According to RPA, chalcopyrite ZnSiP2 (r2SCAN-optimized structure) has a bulk modulus B_0 of 94 GPa. Measurements on it find a bulk modulus of 97.5 GPa (powder).

According to Stillinger-Weber (force field), tetragonal ordered CdS0.4Se0.2Te0.4 (space group I-4m2, #119) has a lowest ω_opt(Γ) (< 0 if imaginary) of 50.23 1/cm.

According to DFT-HSE06, tetragonal Pb4GeSe2Te3 (space group I4mm, #107) has a calculated E_gap of 1.08 eV.

According to GW (G₀W₀@r2SCAN), BaP8 (space group P-1) has a calculated E_gap of 1.56 eV.